According to MACE-MPA-0 (machine-learned potential), La2 Ni1 Zn1 (R3m, rhombohedral) (remark: doubtful: it relaxed to a cell whose proportions differ from the given one's by over 8%) has an elastic modulus C44 of 18.77 GPa, a Poisson's ratio (Voigt–Reuss–Hill average) of 0.325, a polycrystalline P-wave velocity of 2.991 km/s, a shear sound speed (polycrystalline) of 1.525 km/s and a ΘD (elastic) of 176.6 K.

According to r²SCAN, Ag4 Au4 Sn1 (I4/mmm, tetragonal) has a B0 of 115 GPa.

According to r2SCAN shifted to the HSE06 gap, K1 Li3 O4 Ti1 (P-1, triclinic) has a direct absorption edge (α = 1 μm⁻¹) of 6.58 eV, a calculated blueshift of the absorption onset from the bandgap of 0.12 eV, a direct absorption edge (α = 10 μm⁻¹) of 6.70 eV, a direct optical absorption coefficient α at λ = 589 nm of 0.00 per μm and a photovoltaic efficiency limit of a 0.5 μm film from direct optical transitions of 0.0 %.

At the HSE level, Ba1 Ca1 S4 Sr2 (Cmmm, orthorhombic) (-2% isotropic strain within the (001) plane) shows a longest Ba bond length in the first coordination shell of 3.116 Å and a relative change in the (001) interplanar spacing of 1.416 %.

According to HSE, O4 Pb1 Zr1 (P2_1, monoclinic) has a calculated min. direct gap of 2.78 eV.

At the r²SCAN level, Hf2 N3 Y1 (P-3m1, trigonal) shows a ρ(300 K) of 15.3 μΩ-cm.

According to r²SCAN, Mn substituting for Pt in PtZn3 (Pm-3m) (1 in 8) has a lattice parameter along the a axis of 3.821 Å, a mean dopant-site bond length (CN = 12) of 2.702 Å and a change in cell volume per atom of -0.005 %.

At the r2SCAN+rVV10 level, LaMg (100)/AlB2-type YSi2 (10-10) shows a work of separation (WoS) of 2.35 J/m², a shortest interatomic distance across the interface of 3.25 Å and a ΔΦ (LaMg relative to YSi2) of -2.05 eV.

According to HSE, Cs2U2SnTe6 (C2/m) has a calculated band gap of 1.51 eV.

At the r2SCAN+D3(BJ)-ATM level, F3 Mo1 Na3 O3 (R3, rhombohedral) (-4.5% isotropic strain within the (0001) plane) shows an ε∞ (isotropic average) of 2.499, an orientationally averaged refractive index in the long-wavelength limit of 1.581 and a double refraction (ne − no) of -0.095.

According to r²SCAN, Au1 Co1 Ir2 La6 (R3, rhombohedral) has a Fermi-level DOS projected onto La 5d orbitals (per eV per La atom) of 0.73, a Fermi-level DOS projected onto La 4f orbitals (per eV per La atom) of 0.073, a Fermi-level DOS projected onto Co 3d orbitals (per eV per Co atom) of 0.33, a Fermi-level DOS projected onto Ir 5d orbitals (per eV per Ir atom) of 0.15 and a Fermi-level DOS projected onto Au 5d orbitals (per eV per Au atom) of 0.047.

At the r²SCAN level, Ag1 As1 S3 Zn1 (Cc, monoclinic) shows a shear modulus G of 22.7 GPa, a Young's modulus E of 58.6 GPa, a Poisson's ratio σ of 0.29, a mass density of 4.54 g/cm^3, a hydrostatic bulk modulus of 45.4 GPa and an A^U of 0.88.

At the r2SCAN+rVV10 level, Br6 Si1 Y4 (Pbam, orthorhombic) shows a resistivity–mean free path product along the worst axis of 755 ×10⁻¹⁶ Ω m².

According to r²SCAN, As3 C3 Hf2 Ta4 (C2/c, monoclinic) has a Fermi-level DOS including spin-orbit effects of 0.23 per eV per atom.

At the r²SCAN level, Ba1 N2 Zr1 (P4/nmm, tetragonal) shows a lattice thermal conductivity along the most conductive direction at 300 K (BTE, r2SCAN) of 5.69 W/(m K).

At the r2SCAN+SOC level, ordered Mg0.5Zn0.5Zr2 (P4/mmm, tetragonal) shows a formation energy from the elements of -0.10 eV/atom.

At the r²SCAN level, Al4 Co3 Zn1 (P4/mmm, tetragonal) shows a ⟨V_Bader⟩(Co) of 18.7 Å^3, a ⟨V_Bader⟩(Zn) of 17.3 Å^3 and a ⟨V_Bader⟩(Al) of 6.1 Å^3.

According to r²SCAN, the (11-20) surface of FeCo2 (P-3m1) (7.9 Å film) has a work function φ of 4.85 eV.

At the r²SCAN level, Cr1 Ru3 (Imm2, orthorhombic) shows a Drude plasma frequency of 4.91 eV, an RMS Fermi velocity of 3.96 ×10⁵ m/s, a ρλ of 9.03 ×10⁻¹⁶ Ω m², a lowest plasma frequency ωp of 3.52 eV, a plasma frequency along the direction where it is highest of 5.56 eV and an electrical resistivity times electron mean free path (ρ·λ) for transport along the best axis of 7.42 ×10⁻¹⁶ Ω m².

At the GGA-PBEsol level, CoPd8 (I4/mmm) shows a softest optical mode frequency at q = 0 (negative if unstable) of 113.9 cm-1.

According to r2SCAN+rVV10, LuSeI (Pmmn) has a B0 of 22 GPa.

At the r²SCAN level, Er1 Na1 Se2 (R-3m, rhombohedral) (at 300 kelvin) shows a lattice thermal conductivity along the a axis within a single 100 nm grain of 3.5 W/(m K), a phonon thermal conductivity in the b direction inside one 100 nm grain of 3.5 W/(m K) and an intragrain lattice thermal conductivity along c for a grain size of 100 nm of 1.1 W/(m K).

According to HSE06+D3, CoSb2O6 (P42/mnm) (remark: D3 may have made this false) has a spin moment per Co atom of 2.62 μ_B. Experiment gives it an ordered moment of 3.3 μB (powder, for Co, neutron diffraction).

At the r²SCAN level, K2MgMo2O8·2H2O (P-1, triclinic) shows a shear modulus G of 19.4 GPa, a Young's modulus E of 49.6 GPa, a Poisson's ratio σ of 0.28, a mass density of 3.05 g/cm^3, a hydrostatic bulk modulus of 36.3 GPa and an A^U of 1.4. Experimentally, K2MgMo2O8·2H2O (P-1) has a density of 3.037 g/cm³ (triclinic, X-ray density, X-ray powder diffraction).